{"formula": "PtZrSe4", "sg": "P-3m1", "case": "temperature: 300", "xc": "Boltzmann equation in r²SCAN+rVV10", "average lattice thermal conductivity at 300 K from the Boltzmann transport equation with r2SCAN [W/(m K)]": 22.50, "κ_lat along the lowest-conductivity axis (T = 300 K, BTE, r²SCAN) [W/(m K)]": 1.02, "coherence fraction κC/(κP + κC) at 300 K from r2SCAN BTE calculations [%]": 1}
{"formula": "GaB2P3O12", "sg": "I-4", "case": "temperature: 300", "xc": "Boltzmann equation in r²SCAN", "average lattice thermal conductivity at 300 K from the Boltzmann transport equation with r2SCAN [W/(m K)]": 7.79, "lattice thermal conductivity along the least conductive direction at 300 K (r2SCAN) [W/(m K)]": 4.35, "κph anisotropy (most conductive over least conductive direction) at T = 300 K in r2SCAN": 2.2, "r2SCAN average phonon linewidth-to-frequency ratio at 300 K [%]": 1.3, "coherence fraction κC/(κP + κC) at 300 K from r2SCAN BTE calculations [%]": 5}
{"formula": "Ti2WS8", "sg": "Pm", "case": "temperature: 300", "xc": "Boltzmann equation in r²SCAN+rVV10", "average lattice thermal conductivity at 300 K from the Boltzmann transport equation with r2SCAN [W/(m K)]": 11.54, "κ_lat along the lowest-conductivity axis (T = 300 K, BTE, r²SCAN) [W/(m K)]": 0.64, "κph anisotropy ratio (max/min, 300 K, r2SCAN-BTE)": 30.47, "mean relative spectral width of the phonon modes at 300 K from Boltzmann transport theory at the r²SCAN level [%]": 2.4, "coherence fraction κC/(κP + κC) at 300 K from r2SCAN BTE calculations [%]": 3}
{"formula": "Rb5TaCu2P4", "sg": "P-1", "case": "temperature: 300", "xc": "Boltzmann equation in r²SCAN", "average lattice thermal conductivity at 300 K from the Boltzmann transport equation with r2SCAN [W/(m K)]": 0.56, "κ_lat along the lowest-conductivity axis (T = 300 K, BTE, r²SCAN) [W/(m K)]": 0.43, "κph anisotropy ratio (max/min, 300 K, r2SCAN-BTE)": 1.74, "r2SCAN average phonon linewidth-to-frequency ratio at 300 K [%]": 3.9, "r2SCAN coherence fraction κC/(κP + κC) at 300 K [%]": 27}
{"formula": "La6MoO12", "sg": "R-3", "case": "temperature: 300", "xc": "Boltzmann equation in r²SCAN", "average lattice thermal conductivity at 300 K from the Boltzmann transport equation with r2SCAN [W/(m K)]": 3.00}
{"formula": "CaRh2O4", "sg": "Pmmn", "case": "temperature: 300, grain: 20", "xc": "Boltzmann equation in r²SCAN", "average lattice thermal conductivity at 300 K from the Boltzmann transport equation with r2SCAN [W/(m K)]": 26.73, "κ_lat along the lowest-conductivity axis (T = 300 K, BTE, r²SCAN) [W/(m K)]": 8.28, "κph anisotropy ratio (max/min, 300 K, r2SCAN-BTE)": 5.14, "mean relative spectral width of the phonon modes at 300 K from Boltzmann transport theory at the r²SCAN level [%]": 0.7, "coherence fraction κC/(κP + κC) at 300 K from r2SCAN BTE calculations [%]": 1, "κL (r2SCAN, T = 300 K, grain size 20 nm) [W/(m K)]": 8.4}
{"formula": "MgGa2As2S4", "sg": "P-3m1", "case": "temperature: 300", "xc": "Boltzmann equation in r²SCAN+rVV10", "average lattice thermal conductivity at 300 K from the Boltzmann transport equation with r2SCAN [W/(m K)]": 18.64, "κ_lat along the lowest-conductivity axis (T = 300 K, BTE, r²SCAN) [W/(m K)]": 0.76, "κ_lat anisotropy (most conductive over least conductive direction) at T = 300 K in r2SCAN with a dispersion correction": 36.1, "mean phonon Γ/ω (r2SCAN+vdW, 300 K) [%]": 0.9, "coherence fraction κC/(κP + κC) at 300 K from r2SCAN BTE calculations [%]": 1}
{"formula": "NdY2O3Br3", "sg": "P4/nmm", "case": "temperature: 300", "xc": "Boltzmann equation in r²SCAN+rVV10", "average lattice thermal conductivity at 300 K from the Boltzmann transport equation with r2SCAN [W/(m K)]": 4.84, "mean relative spectral width of the phonon modes at 300 K from Boltzmann transport theory at the r²SCAN level [%]": 1.7, "coherence fraction κC/(κP + κC) at 300 K from r2SCAN BTE calculations [%]": 4}
{"formula": "NaAg3O2", "sg": "Ibam", "xc": "Boltzmann equation in r²SCAN", "average lattice thermal conductivity at 300 K from the Boltzmann transport equation with r2SCAN [W/(m K)]": 2.20}
{"formula": "LaThN2Cl", "sg": "P3m1", "case": "temperature: 300", "xc": "Boltzmann equation in r²SCAN", "average lattice thermal conductivity at 300 K from the Boltzmann transport equation with r2SCAN [W/(m K)]": 7.23}
{"formula": "Na2TiTeO6", "sg": "R3", "case": "temperature: 300", "xc": "Boltzmann equation in r²SCAN", "average lattice thermal conductivity at 300 K from the Boltzmann transport equation with r2SCAN [W/(m K)]": 5.90}
{"formula": "AgTh3AsO5", "sg": "P4/nmm", "case": "temperature: 300", "xc": "Boltzmann equation in r²SCAN", "average lattice thermal conductivity at 300 K from the Boltzmann transport equation with r2SCAN [W/(m K)]": 4.97, "lattice thermal conductivity along the least conductive direction at 300 K (r2SCAN) [W/(m K)]": 2.07, "κph anisotropy (most conductive over least conductive direction) at T = 300 K in r2SCAN": 3.1, "r2SCAN average phonon linewidth-to-frequency ratio at 300 K [%]": 2.3, "coherence fraction κC/(κP + κC) at 300 K from r2SCAN BTE calculations [%]": 9}
{"formula": "KNaTe", "sg": "Pnma", "xc": "Boltzmann equation in r²SCAN+rVV10", "average lattice thermal conductivity at 300 K from the Boltzmann transport equation with r2SCAN [W/(m K)]": 1.36, "κ_lat along the lowest-conductivity axis (T = 300 K, BTE, r²SCAN) [W/(m K)]": 1.21, "off-diagonal share of the phonon thermal conductivity at 300 K (r2SCAN including dispersion interactions) [%]": 7, "mean phonon Γ/ω (r2SCAN+vdW, 300 K) [%]": 2.5, "κph anisotropy ratio (max/min, 300 K, r2SCAN-BTE)": 1.28}
{"formula": "Ga2GeS5", "sg": "Imm2", "case": "temperature: 300", "xc": "Boltzmann equation in r²SCAN", "average lattice thermal conductivity at 300 K from the Boltzmann transport equation with r2SCAN [W/(m K)]": 11.64}
{"formula": "Dy2MgO2Cl4", "sg": "R-3m", "case": "temperature: 300", "xc": "Boltzmann equation in r²SCAN+rVV10", "average lattice thermal conductivity at 300 K from the Boltzmann transport equation with r2SCAN [W/(m K)]": 8.95, "mean phonon Γ/ω (r2SCAN+vdW, 300 K) [%]": 1.7, "coherence fraction κC/(κP + κC) at 300 K from r2SCAN BTE calculations [%]": 2}
{"formula": "CsBaI3", "sg": "Pnma", "case": "temperature: 300", "xc": "Boltzmann equation in r²SCAN+rVV10", "average lattice thermal conductivity at 300 K from the Boltzmann transport equation with r2SCAN [W/(m K)]": 0.49}
{"formula": "La2HgThO6", "sg": "P63/mmc", "case": "temperature: 300", "xc": "Boltzmann equation in r²SCAN", "average lattice thermal conductivity at 300 K from the Boltzmann transport equation with r2SCAN [W/(m K)]": 5.85}
{"formula": "AlGeO(BO3)", "sg": "Pnma", "case": "temperature: 300", "xc": "Boltzmann equation in r²SCAN", "average lattice thermal conductivity at 300 K from the Boltzmann transport equation with r2SCAN [W/(m K)]": 11.52, "lattice thermal conductivity along the least conductive direction at 300 K (r2SCAN) [W/(m K)]": 8.19, "κph anisotropy (most conductive over least conductive direction) at T = 300 K in r2SCAN": 2.2, "r2SCAN average phonon linewidth-to-frequency ratio at 300 K [%]": 1.1, "coherence fraction κC/(κP + κC) at 300 K from r2SCAN BTE calculations [%]": 4}
{"formula": "2H-tin disulfide", "sg": "P-3m1", "experiment": "SnS2 (P-3m1): thermal conductivity = 3.45 W/(m K) (nanostructure, 16 nm, in the basal plane, 295 K, microfabricated thermoelectric measurement platform)", "xc": "Boltzmann equation in r²SCAN+rVV10", "average lattice thermal conductivity at 300 K from the Boltzmann transport equation with r2SCAN [W/(m K)]": 11.57, "κ_lat along the lowest-conductivity axis (T = 300 K, BTE, r²SCAN) [W/(m K)]": 2.34, "coherence fraction κC/(κP + κC) at 300 K from r2SCAN BTE calculations [%]": 1, "mean phonon Γ/ω (r2SCAN+vdW, 300 K) [%]": 1.9, "κ_lat anisotropy (most conductive over least conductive direction) at T = 300 K in r2SCAN with a dispersion correction": 6.9}
{"formula": "Th2O2SeS", "sg": "P4/nmm", "case": "temperature: 300", "xc": "Boltzmann equation in r²SCAN", "average lattice thermal conductivity at 300 K from the Boltzmann transport equation with r2SCAN [W/(m K)]": 6.72}
{"formula": "Cu2Th9P2O16", "sg": "R-3m", "case": "temperature: 300", "xc": "Boltzmann equation in r²SCAN", "average lattice thermal conductivity at 300 K from the Boltzmann transport equation with r2SCAN [W/(m K)]": 7.27, "lattice thermal conductivity along the least conductive direction at 300 K (r2SCAN) [W/(m K)]": 3.73, "κph anisotropy (most conductive over least conductive direction) at T = 300 K in r2SCAN": 2.4, "r2SCAN average phonon linewidth-to-frequency ratio at 300 K [%]": 1.9, "coherence fraction κC/(κP + κC) at 300 K from r2SCAN BTE calculations [%]": 15}
{"formula": "TaOI2", "sg": "Pmmn", "case": "temperature: 300", "xc": "Boltzmann equation in r²SCAN+rVV10", "average lattice thermal conductivity at 300 K from the Boltzmann transport equation with r2SCAN [W/(m K)]": 11.05, "mean phonon Γ/ω (r2SCAN+vdW, 300 K) [%]": 1.0, "coherence fraction κC/(κP + κC) at 300 K from r2SCAN BTE calculations [%]": 1}
{"formula": "Sm2O2Te", "sg": "I4/mmm", "case": "temperature: 300", "xc": "Boltzmann equation in r²SCAN", "average lattice thermal conductivity at 300 K from the Boltzmann transport equation with r2SCAN [W/(m K)]": 6.10, "lattice thermal conductivity along the least conductive direction at 300 K (r2SCAN) [W/(m K)]": 2.48, "κph anisotropy (most conductive over least conductive direction) at T = 300 K in r2SCAN": 3.2, "r2SCAN average phonon linewidth-to-frequency ratio at 300 K [%]": 1.8, "coherence fraction κC/(κP + κC) at 300 K from r2SCAN BTE calculations [%]": 2}